First-principles data

1. NbMn₂B₄ [Immm]: r2SCAN meta-GGA elastic constant (C11) 589 GPa, elastic constant (C12) 143 GPa, elastic constant (C13) 91.6 GPa, elastic constant (C22) 449 GPa, elastic constant (C23) 115 GPa, elastic constant (C33) 560 GPa
2. Ba₂VN₃ [Cmce], H in an interstitial position (Hᵢ): HSE06 hybrid DFT (remark: further charges may be stable) transition level above valence band (+1/-1) 1.95 eV, transition level below conduction band (+1/-1) 0.46 eV
3. Si₃Ge₇ [R3m], -2% biaxial strain in the (0001) plane: r2SCAN+SOC energy relative to the unstrained cell 11.31 meV/atom, mean in-plane stress, positive in tension -4.281 GPa
4. AgSn3Se4 [Cmmm]: r2SCAN+rVV10 shear modulus 22.9 GPa, Young's modulus 61.3 GPa, Poisson ratio 0.34, density 6.55 g/cm³, hydrostatic bulk modulus 62.5 GPa, universal anisotropy index 1.2
5. Tm₂O₃(110) grown on InP(110): r2SCAN+rVV10 work of separation 0.751 J/m², shortest distance across 2.18 Å, interface dipole -1.62 eV
6. Tl₇Bi [I4/mmm]: r2SCAN meta-GGA density 11.12 g/cm³, energy above competing phases 2 meV/atom, cohesive energy 2.12 eV/atom, states at Fermi level 0.44 per eV per atom
7. Ce2RhIn8 [P4/mmm]: r2SCAN meta-GGA shear modulus 41.0 GPa, Young's modulus 102 GPa, Poisson ratio 0.24, density 8.02 g/cm³, hydrostatic bulk modulus 66.4 GPa, universal anisotropy index 0.01; vs experiment: bulk modulus = 71.4 GPa (tetragonal Ho2CoGa8 type, powder, 295 K, high-pressure x-ray diffraction)
8. Mo₃Pt₅ [Pmm2]: AM05 (remark: doubtful: it includes the strain energy of another functional's geometry) formation energy -0.24 eV/atom
9. Cs₂Cd₃Te₄ [Ibam]: HSE06 hybrid DFT calculated band gap 2.49 eV; vs experiment: band gap = 2.45 eV (single crystal, direct, undoped)
10. Li₂PbOsCl₈ [P1̄]: r2SCAN+rVV10 electron density of states mass 11 m_e, effective density of conduction states at 300 K 8.8e+20 per cm³, distance to the next conduction band of its spin 0.11 eV, hole mass 2.8 m_e, hole density of states mass 6.4 m_e, effective density of valence states at 300 K 4e+20 per cm³
11. Ti₈Al₂BiSb [P1̄]: PET-OMAD-S (machine-learned potential) shear modulus (Hill average) 64.65 GPa, Young's modulus (Hill average) 162.4 GPa, highest zone-centre vibration of the computed cell 310.2 cm⁻¹, energy of mixing from Ti4AlSb and Ti4AlBi in the C2/m structure 0.416 meV/atom, Poisson's ratio (Hill average) 0.256, longitudinal speed of sound in a polycrystal 5.662 km/s
12. La₂Mo₂O₉ [P1], positive charge carriers (holes): HSE06 with spin–orbit coupling Seebeck coefficient at 900 K (doping 1e+18 per cm³) 756 μV/K, Seebeck coefficient at 900 K (doping 1e+19 per cm³) 558 μV/K, Seebeck coefficient at 900 K (doping 1e+20 per cm³) 359 μV/K, Seebeck coefficient at 900 K (doping 1e+21 per cm³) 158 μV/K
13. FePd₄Au₃ [P4/mmm]: r2SCAN meta-GGA bulk modulus 171 GPa
14. tetragonal perovskite PbVO₃: r2SCAN+U energy above hull 15 meV/atom, density 7.42 g/cm³, formation energy with spin-orbit coupling -2.006 eV/atom
15. FeRh₄AgGa₂ [P4/mmm]: r2SCAN meta-GGA volume 14.0 Å³/atom
16. ScInTeO₆ [P3̄1c]: r2SCAN meta-GGA nearest neighbours (Te–O) 1.93 Å, nearest neighbours (Sc–O) 2.10 Å, nearest neighbours (In–O) 2.21 Å
17. PbZrO₃ [Amm2]: r2SCAN meta-GGA electron density of states mass 0.59 m_e, effective density of conduction states at 300 K 1.1e+19 per cm³, distance to the next conduction band 1.06 eV, hole mass 0.66 m_e, hole density of states mass 0.70 m_e, effective density of valence states at 300 K 1.5e+19 per cm³
18. Na₃HoCl₆ [P2₁/c], (001) surface plane, top layer NaCl, then Cl: r2SCAN+rVV10 (remark: 4f levels left out) calculated gap at face 5.83 eV
19. EuCd₁₁ [I4₁/amd]: r2SCAN meta-GGA site moments (Eu) 6.97 μB
20. amorphous (TiO₂)₀.₅₉(PbO)₀.₄₁: r2SCAN+rVV10 (remark: a learned potential made the glass) harmonic heat capacity (500 K) 0.420 J/(g K), harmonic heat capacity (600 K) 0.433 J/(g K)
21. HfSn₄S₉Se, neutral S vacancy defect (VS) (site 2 of 9) in a sheet, 30-atom cell: N12-SX electron affinity 4.83 eV
22. CrW₂Se₂S₄ [R3m]: r2SCAN+rVV10 mean electron effective mass 1.60 m_e
23. Co₆PdPt [Fm3̄m]: r2SCAN meta-GGA bulk modulus 205 GPa
24. MgIrSn [P4/nmm]: r2SCAN meta-GGA interband ε2 (0.5 eV) 13, interband ε2 (0.75 eV) 6.2, interband ε2 (1 eV) 7.2, interband ε2 (1.25 eV) 13, interband ε2 (1.5 eV) 15, interband ε2 (2 eV) 18
25. BaPdSn3 [I4mm]: r2SCAN meta-GGA phonon energy below which half of the resistivity at 77 K lies 9.5 meV
26. FeB-type YbCu, (001) surface plane, top layer YbCu, then YbCu: r2SCAN meta-GGA tensile surface stress averaged over directions 0.5 N/m
27. ZnRuO₄ [P2/c], at 600 K: r2SCAN meta-GGA lattice thermal conductivity within one 100 nm grain (a) 2.1 W/(m K), lattice thermal conductivity within one 100 nm grain (b) 1.6 W/(m K), lattice thermal conductivity within one 100 nm grain (c) 3.4 W/(m K)
28. EuAl2O(BO3)2 [R32]: r2SCAN meta-GGA quadrupole coupling size (Al) 10.7 MHz, highest NQR line (Al) 3.22 MHz, field gradient Vzz (B) 2.71 ×10²¹ V/m², field gradient's asymmetry (B) 0.00, quadrupole coupling size (B) 2.66 MHz, highest NQR line (B) 1.33 MHz
29. NbSeSI₂ [P1̄]: DFT-LDA mean electron effective mass 1.14 m_e
30. half-Heusler VRuSb: r2SCAN meta-GGA (remark: signs depend on the cell's orientation) second-harmonic coefficient (d14) 53.3 pm/V
31. marcasite-type RuP2 [Pnnm], electrons: r2SCAN with spin–orbit coupling (remark: The undoped crystal's own electrons and holes change the coefficient by 10 μV/K or more up to 10¹⁸ per cm³ at 600 K and up to 10¹⁹ at 900 K, and the second set's often at heavier doping and lower temperature too. Those values, of which some even have their sign reversed, hang on the gap, and on giving electrons and holes the same relaxation time. r2SCAN usually makes a gap too narrow. HSE06 gives these bands a gap of 1.05 eV) Seebeck coefficient at 300 K (doping 1e+18 per cm³) -528 μV/K, Seebeck coefficient at 300 K (doping 1e+19 per cm³) -331 μV/K, Seebeck coefficient at 300 K (doping 1e+20 per cm³) -150 μV/K, Seebeck coefficient at 300 K (doping 1e+21 per cm³) -41 μV/K
32. (NH₄)₂(N₂H₆)(SO₄)₂ [P1̄]: r2SCAN+rVV10 shifted to the HSE06 gap onset of direct absorption at 1 per μm 8.44 eV, calculated onset above band gap 1.05 eV, onset of direct absorption at 10 per μm 9.36 eV, direct absorption at 589 nm 0.00 per μm, efficiency of an ideal solar cell 0.5 μm thick by direct absorption 0.0 %